DFT results

Task: estimate the PBEsol+DMFT result for Hf5TaVC3 (P3m1) (at 3 GPa).
Answer: electronic specific heat coefficient 34.06 mJ/(mol K²)

Task: estimate the PBEsol+DMFT result for copper carbodiimide (CuCN2) (R-3m, rhombohedral) (uniaxial strain ε = -3% along [0001]).
Answer: electronic specific heat coefficient 4.204 mJ/(mol K²)

Task: estimate the PBEsol+DMFT result for ZnRhSi2 (P4/nmm, tetragonal).
Answer: electronic specific heat coefficient 2.860 mJ/(mol K²)

Task: estimate the PBEsol+DMFT result for ordered TiIn0.5Ga0.5 (P4/mmm, tetragonal).
Answer: electronic specific heat coefficient 4.718 mJ/(mol K²)

Q: What does PBEsol+DMFT give for ordered MoAs0.5P0.5 (Pmm2, orthorhombic) (m/n superlattice, m = 4, n = 4)?
A: The electronic specific heat coefficient is 2.280 mJ/(mol K²).

Q: What does PBEsol+DMFT give for ScPdSi (Pnma)?
A: The electronic specific heat coefficient is 3.447 mJ/(mol K²).
As measured, it has a Sommerfeld coefficient of 4.89 mJ/(mol K²) (from 1.9 to 6 K, from the heat capacity, on a polycrystal).

Task: estimate the PBEsol+DMFT result for niobium (Nb) (Fddd, orthorhombic).
Answer: electronic specific heat coefficient 2.923 mJ/(mol K²)
In the lab, Nb (bcc, Im-3m) shows a Sommerfeld coefficient of 7.79 mJ/(mol K²).

Task: estimate the PBEsol+DMFT result for CoGe (R-3m).
Answer: electronic specific heat coefficient 10.918 mJ/(mol K²)

Q: What does PBEsol+DMFT give for the (10-11) surface of Ti3In2 (R-3m) (11.7 Å film)?
A: The electronic specific heat coefficient is 22.210 mJ/(mol K²).

Task: estimate the PBEsol+DMFT result for VPd2Au (P4/mmm, tetragonal).
Answer: electronic specific heat coefficient 12.108 mJ/(mol K²)

Q: What does PBEsol+DMFT give for TiNb5 (C2/m, monoclinic)?
A: The electronic specific heat coefficient is 29.478 mJ/(mol K²).

Q: What does PBEsol+DMFT give for cobalt distannide (CoSn2) (Fm-3m, cubic)?
A: The electronic specific heat coefficient is 4.839 mJ/(mol K²).

Task: estimate the PBEsol+DMFT result for RuAl2 (P4/mmm, tetragonal).
Answer: electronic specific heat coefficient 2.706 mJ/(mol K²)

Task: estimate the PBEsol+DMFT result for Mn2FeCoC4 (I-4, tetragonal) (-3.6% strain along the [001] axis, no transverse cell relaxation).
Answer: electronic specific heat coefficient 26.304 mJ/(mol K²)

Task: estimate the PBEsol+DMFT result for HfZrRu2Sb2 (P-4m2, tetragonal).
Answer: electronic specific heat coefficient 19.266 mJ/(mol K²)

Q: What does PBEsol+DMFT give for TiMnSb (P4/nmm) (+3.38% shear strain between [001] and [100])?
A: The electronic specific heat coefficient is 5.283 mJ/(mol K²).